Computed values

formula	symmetry	system	experimental value	theory	remark	result
molybdenum silicide MoSi	Pm-3m	-	-	DFT-r2SCAN	-	lowest plasma energy ħω_p over all polarisations 7.97 eV; solar absorptance α_s (flat surface) 21 %; plasmonic figure of merit −ε′/ε″ at 633 nm 1.84; reflectivity R(λ = 633 nm) 83 %; polarised reflectance contrast ΔR at 633 nm 0 points; ratio of the two largest principal plasma energies (smaller/larger) 1
iron gallium sulfide Fe2Ga2S5	P-3m1	-	-	r²SCAN+rVV10	-	maximum on-site magnetic moment 3.35 μB; magnetisation μ_0M 0.00 T
PaOF3	Cmmm	-	-	r²SCAN+rVV10	-	crystal density 5.29 g/cm3; formation energy with respect to competing phases 49 meV/atom; cohesive energy E_c 6.41 eV/atom
SbCNCl6	Cm	-	-	r²SCAN+D4	-	total magnetic moment per atom 0.00 μB per atom
cesium palladium iodide Cs2PdI4	I4/mmm	-	-	DFT-r2SCAN	-	crystal density 4.01 g/cm3; formation energy with respect to competing phases -6 meV/atom; cohesive energy E_c 2.65 eV/atom
indium selenoiodide	Pnnm	-	-	derived from a calculation of effective masses (r²SCAN on HSE06+D3's structure, without spin-orbit coupling)	-	r2SCAN mean in-plane electron effective mass m_e* 0.20 m0
magnesium oxide	-	(110) biaxial strain, ε = +2%	unstrained MgO (Fm-3m): band gap = 7.8 eV (direct)	GW (G₀W₀@PBEsol)	-	calculated E_g^dir 6.740 eV
Li4MgNiSn2 intermetallic	R3m	-	-	DFT-r2SCAN	-	crystal density 4.44 g/cm3; formation energy with respect to competing phases 17 meV/atom; cohesive energy E_c 2.76 eV/atom; DOS at E_F 0.33 per eV per atom
Sc2InCl2F5	P4/mmm	-	-	r²SCAN+rVV10	-	G 27 GPa; modulus of elasticity in tension 71 GPa
cubic perovskite strontium titanate	-	at a pressure of 8 GPa	SrTiO3 (Pm-3m) at ambient pressure: static permittivity = 310 (300 K, at 10-1000 GHz)	DFT-PBEsol	-	ε(0) 269.0
V4MoCAs4	P3m1	-	-	PET-OMat-S (machine-learned potential)	without LO-TO splitting	highest Γ-point phonon frequency 522 cm-1
chromium ruthenium boride Cr5RuB4	P4/m	-	-	DFT-PBE	-	V/N 9.2 A^3/atom
nickeline (nickel arsenide)	P63/mmc	uniaxial [0001] strain of -0.75%	-	DFT-PBEsol	-	lowest zone-center optical phonon frequency (negative if imaginary) 113.1 cm-1
CsSr2GdTe4	I4/mmm	-	-	r²SCAN+rVV10	-	total magnetic moment per atom 0.00 μB per atom
CaY3Co2 intermetallic	P3m1	-	-	DFT-r2SCAN	-	ΔE_f -0.04 eV/atom
TiTaCN	P4/mmm	-	-	DFT-PBEsol	-	V/N 10.2 A^3/atom
FeCl2·2H2O	Cm	-	FeH4(ClO)2 (C2/m): saturation moment per atom = 0.4722 μB (in a saturating field, 4 K, static-field magnetization)	r²SCAN+U+rVV10	-	maximum on-site magnetic moment 3.42 μB; magnetisation μ_0M 0.00 T; lowest energy among non-FM spin configurations, referenced to FM -31.2 meV per magnetic atom
La3AgSiS7	P63	-	-	DFT-r2SCAN	without LO-TO splitting	highest Γ-point phonon frequency 546 cm-1
MgBe2Br6	C2/m	-	-	rev-vdW-DF2	-	V/N 24.6 A^3/atom
alpha-tin	Fd-3m	(110) biaxial strain, ε = -0.8%	-	PET-OMat-S (machine-learned potential)	-	E(ε) − E(0) 1.019 meV/atom; average in-plane stress (tensile positive) -0.573 GPa
strontium palladium platinum phosphide Sr2PdPtP2	Imm2	-	-	DFT-PBEsol	-	PBEsol (∂P/∂T)_V at 300 K 3.09 MPa/K
1T-SnSSe	-	2D slab, layer count 3	-	PBE+D3(BJ)	-	nearest-neighbor distance averaged over all atoms 2.639 Å; vertical distance between the top and bottom atoms 14.93 Å; mean spacing of neighbouring layers 5.925 Å
tungsten molybdenum oxide WMoO6	Amm2	shear strain of +2.25% between the [010] and [001] directions	-	DFT-PBE	doubtful	m_e* 0.46 m0
lithium indium tin telluride LiInSnTe4	I-4	-	-	r²SCAN+rVV10	-	crystal density 5.12 g/cm3; formation energy with respect to competing phases 30 meV/atom; cohesive energy E_c 3.02 eV/atom
ThHfBr8	I-4m2	-	-	r²SCAN+rVV10	-	crystal density 5.90 g/cm3; formation energy with respect to competing phases 98 meV/atom; cohesive energy E_c 4.17 eV/atom
gold chromium sulfide AuCrS2	R-3m	-	-	DFT-PBE	-	maximum on-site magnetic moment 2.56 μB; magnetisation μ_0M 0.00 T; lowest energy among non-FM spin configurations, referenced to FM -19 meV per magnetic atom
cerussite (lead carbonate)	-	-	band gap = 4.4 eV	DFT-r2SCAN	-	calculated lowest direct bandgap 3.90 eV
YRuGa3	Pm-3m	-	-	r²SCAN, from the Fermi surface	-	average plasma frequency 3.45 eV
AuCuSn2	P-3m1	-	-	DFT-PBEsol	-	room-temperature resistivity 7.7 μΩ-cm
Y2Ni2PbBi	P-4m2	-	-	DFT-r2SCAN	-	V/N 22.5 A^3/atom
lithium nickel iron chloride LiNiFeCl6	Pnn2	element: Fe	-	r²SCAN+U+V (U and V by linear response)	-	largest magnetic moment on any atom calculated with r2SCAN+U+V 4.13 μB
rubidium scandium tin oxide RbScSnO4	Pm	-	-	DFT-HSE06	-	ΔE_f -2.36 eV/atom